| compound | symmetry | system | method | remark | result | observed |
|---|---|---|---|---|---|---|
| BiMgO₃ | Pnma | positive charge carriers (holes) | r2SCAN+SOC | The undoped crystal's own electrons and holes change the coefficient by 10 μV/K or more up to 10²¹ per cm³ at 300 K, up to 10²¹ at 600 K and up to 10²¹ at 900 K, and the second set's often at heavier doping and lower temperature too. Those values hang on the overlap, and on giving electrons and holes the same relaxation time. r2SCAN can close a real gap. HSE06 gives these bands no gap | Seebeck coefficient at 300 K (doping 1e+18 per cm³) 1 μV/K; Seebeck coefficient at 300 K (doping 1e+19 per cm³) 2 μV/K; Seebeck coefficient at 300 K (doping 1e+20 per cm³) 8 μV/K; Seebeck coefficient at 300 K (doping 1e+21 per cm³) 35 μV/K | - |
| ordered Ba₀.₂Ca₀.₈Te | C2/m | - | HSE06+SOC | - | undoped Seebeck coefficient with scattering by density of states (900 K) -79 μV/K | - |
| I4mm Pb₂ZrTiO₆ (110) [perovskite (100)] with a P6₃/mmc Tl (101̄0) overlayer | - | - | r2SCAN+rVV10 | this method failed a lab check: work of separation | work of separation 0.545 J/m² | - |
| Cs₃PuF₇ | Cm | - | r2SCAN shifted to the HSE06 gap | - | refractive index at 589 nm (nearly perpendicular to the bc plane) 1.47; refractive index at 589 nm (at 4° from c) 1.48; refractive index at 589 nm (along b) 1.48 | - |
| ZrRu₂Zn | P4/mmm | - | DFT (r2SCAN) | - | magnetisation 0.10 T; spin polarisation at Fermi level -35 % | - |
| GdGaF₆ | R3̄ | - | DFT (r2SCAN) | - | site moments (Gd) 6.85 μB | - |
| TlMo3Te3 | P63/m | electrons | r2SCAN+SOC | The undoped crystal's own electrons and holes change the coefficient by 10 μV/K or more up to 10²⁰ per cm³ at 300 K, up to 10²¹ at 600 K and up to 10²¹ at 900 K, and the second set's often at heavier doping and lower temperature too. Those values, of which some even have their sign reversed, hang on the overlap, and on giving electrons and holes the same relaxation time. r2SCAN can close a real gap. HSE06 gives these bands no gap | highest power factor over relaxation time (300 K) 2.4 ×10¹⁰ W/(m K² s); highest power factor over relaxation time (600 K) 1.6 ×10¹⁰ W/(m K² s); highest power factor over relaxation time (900 K) 2.3 ×10¹⁰ W/(m K² s) | - |
| NiGeF6 | R-3 | - | DFT (PBEsol) | - | elastic Debye temperature 425.6 K | - |
| BaIn₂ | P6/mmm | - | SG4 | without LO-TO splitting | top optical phonon 144 cm⁻¹ | - |
| Sr₃VO₅F | Cm | spin-restricted | DFT (r2SCAN) | - | density 4.16 g/cm³; cohesive energy 5.75 eV/atom | - |
| Y₆GaSi₂ | Immm | - | DFT (r2SCAN) | - | mean Bader basin volume (Y) 21.9 Å³; mean Bader basin volume (Ga) 40.7 Å³; mean Bader basin volume (Si) 30.0 Å³ | - |
| NiBi₃ | Pnma | - | r2SCAN+rVV10 | - | calculated band gap with spin-orbit coupling 0.00 eV | band gap 0 eV (a metal, no gap) |
| Zn₃HgS₂Se₂ | R3m | - | SevenNet-0 (machine-learned potential) | - | energy of formation -0.58 eV per atom | - |
| Fm-3m KBr(100) on Fm-3m BaSe(100) | - | - | r2SCAN+rVV10 | - | work of separation 0.559 J/m²; shortest distance across 3.28 Å; interface dipole -0.183 eV | - |
| AgCuAl₂O₄ | P6̄m2 | - | DFT (r2SCAN) | - | electrons per atom (filled shells, Ag 4d) 9.7; band centre from the valence band top (filled shells, Ag 4d) -4.51 eV; electrons per atom (filled shells, Cu 3d) 9.6; band centre from the valence band top (filled shells, Cu 3d) -1.66 eV; electrons per atom (filled shells, Al 3p) 0.7; band centre from the valence band top (filled shells, Al 3p) -5.88 eV | - |
| Zr3C2 | R-3m | - | DFT (r2SCAN) | - | energy of formation -0.90 eV per atom | - |
| Ag₃ReI₂Br₆ | C2/m | - | hybrid DFT (HSE06) | - | calculated gap of one spin 1.69 eV | - |
| Na₂CoGeO₄ | Pmn2₁ | - | r2SCAN+U | - | density 3.77 g/cm³; energy above competing phases 28 meV/atom | - |
| ZnTiN2 | P3m1 | - | DFT (r2SCAN) | - | density 5.54 g/cm³; energy above competing phases 44 meV/atom; cohesive energy 4.95 eV/atom | - |
| MnScN2 | C2/m | - | DFT (r2SCAN) | elastically unstable | elastic constant (C11) 501 GPa; elastic constant (C12) 98.5 GPa; elastic constant (C13) 124 GPa; elastic constant (C22) 391 GPa; elastic constant (C23) 85.7 GPa; elastic constant (C33) 401 GPa | - |
| CdBeTe₂ | I4̄2d | temperature: 300 | Boltzmann equation in r2SCAN | - | mean lattice thermal conductivity in r2SCAN at 300 K 6.4 W/(m K); lattice thermal conductivity in its worst direction at 300 K by the Boltzmann equation in r2SCAN 5.86 W/(m K); ratio of the best direction's lattice thermal conductivity to the worst's at 300 K by the Boltzmann equation in r2SCAN 1.15; mean width of the phonons, as a share of their frequency, at 300 K by the Boltzmann equation in r2SCAN 0.83 %; share of the lattice thermal conductivity that is tunnelling between modes at 300 K by the Boltzmann equation in r2SCAN 1.50 % | - |
| calcite-type ZnCO₃ | - | n-type conduction | r2SCAN+SOC | - | Seebeck coefficient at 900 K (doping 1e+18 per cm³) -656 μV/K; Seebeck coefficient at 900 K (doping 1e+19 per cm³) -458 μV/K; Seebeck coefficient at 900 K (doping 1e+20 per cm³) -264 μV/K; Seebeck coefficient at 900 K (doping 1e+21 per cm³) -102 μV/K | - |
| Ti₃N₄ | R3̄m | keeping the Zr₃N₄ lattice | DFT (PBEsol) | without LO-TO splitting | top optical phonon 540 cm⁻¹ | - |
| CaBi2O6 | P-31m | - | G0W0@r2SCAN | - | calculated band gap by G0W0 2.92 eV | - |